Calculations on PtIr₃La₂ in R3̄m with r²SCAN yield a V/N of 19 Å³ per atom.

With HSE, we obtain for BeGa2Te4 in I-4 a computed minimum vertical gap between the valence and conduction bands of 1.89 eV.

Calculations on Al₂CuAg in Fm3̄m with PET-OMAD-S (machine-learned potential) yield a frequency of the lowest Γ-point optical mode (negative values denote imaginary frequencies) of 78.90 cm-1.

With GGA-PBEsol, we obtain for ReTaSr₂O₆ in Fm3̄m a formation energy per atom of -2.6 eV per atom.

With r2SCAN+rVV10, we obtain for MgBaSiS₄ in P4̄2m a density of 2.95 g cm⁻³, a formation energy ΔE_cp relative to the most competing phases of 38 meV per atom and a cohesive energy E_c of 4.61 eV per atom.

With GGA-PBEsol, we obtain for α-alane (aluminum hydride) (at 20 GPa) a B_0 of 118 GPa. In experiments on AlH3 (R-3c) at ambient pressure, the bulk modulus is 47.9 GPa (298 K, DAC XRD compression).

With r2SCAN+rVV10, we obtain for cesium calcium chloride in R3̄c a density of 3.00 g cm⁻³, a formation energy ΔE_cp relative to the most competing phases of -19 meV per atom and a cohesive energy E_c of 4.08 eV per atom. In experiments on CsCaCl3 (Pm-3m), the density is 2.9 g/cm³.

Calculations on AuKCs₂F₆ in P4/mmm with r2SCAN+rVV10 yield a formation energy ΔE_cp relative to the most competing phases of 15 meV per atom.

Calculations on Mo₂MnO₆ in Pnnm with r2SCAN+U yield a V/N of 11 Å³ per atom.

Calculations on SrLiAs in P6̄m2 with r²SCAN yield a V/N of 24 Å³ per atom. Experimentally, SrLiAs (Pnma) has a volume of 23.13 Å³/atom (295 K, diffraction).

Calculations on Ta₂ScB₄C in R3̄m with GGA-PBEsol yield a formation energy per atom of -0.9 eV per atom.

With r²SCAN, we obtain for NbIr3 in Pm-3m a computed band gap of 0.0 eV.

Calculations on Ir₆FeSc in P4/mmm with r²SCAN yield a formation energy per atom of -0.4 eV per atom.

With r²SCAN, we obtain for Ga₂Si₄O₁₁ in P1 a formation energy ΔE_cp relative to the most competing phases of 41 meV per atom.

With LDA, we obtain for zinc-blende aluminum phosphide a V/N of 20 Å³ per atom.

With r²SCAN, we obtain for Au₂Ti in I4/mmm a V/N of 17 Å³ per atom. Experimentally, it has a volume of 16.74 Å³/atom (diffraction).

Calculations on Os₃ScB₂ in P6/mmm with r²SCAN yield a density of 13.76 g cm⁻³, a formation energy ΔE_cp relative to the most competing phases of 153 meV per atom, a cohesive energy E_c of 7.13 eV per atom and a Fermi-level density of states of 0.45 per eV per atom.

Calculations on strontium fluoroiodide in P4/nmm with r²SCAN yield a V/N of 28 Å³ per atom.

With HSE, we obtain for Si(111) with mixed Br/CN/I termination (1/3 ML each) under −2% strain an electron affinity of 5.56 eV.

With r2SCAN+rVV10, we obtain for potassium hexachlorotungstate(IV) in I4/mmm a largest site-resolved magnetic moment of 1.16 μB, a μ_0M_s of 0.00 T and an energy of the lowest non-ferromagnetic order relative to the ferromagnetic state of -15 meV per magnetic atom.

Calculations on Au3NbTe4 in P-43m (temperature: 300, bands: hse06, carriers: electrons, doping: 19) with AMSET without the carriers' screening of phonons (r2SCAN's bands fitted to HSE06's, with spin-orbit coupling) yield a Seebeck coefficient calculated with AMSET at 300 K and an electron concentration of 10¹⁹ cm⁻³ of -547 μV K⁻¹, a maximum n-type power factor at 300 K (AMSET) of 49.6 μW/(cm K²) and a zT_max (n-type, 300 K, assumed κ_lat) of 0.92.

Calculations on InPt₂Y₂ in P4/mbm with GGA-PBE yield a density of 10.14 g cm⁻³, a formation energy ΔE_cp relative to the most competing phases of 23 meV per atom, a cohesive energy E_c of 5.44 eV per atom and a Fermi-level density of states of 0.63 per eV per atom.

With VASP (PBEsol), we obtain for Si with 3×10¹⁴ cm⁻³ B at +0.6% strain an impurity ionization energy of 32.9 meV, a square root of the mean-square radius of 3.15 nm and a freezeout temperature of 56.8 K.

With GGA-PBEsol, we obtain for TiTaC₂ in P6̄m2 a computed band gap of 0.0 eV.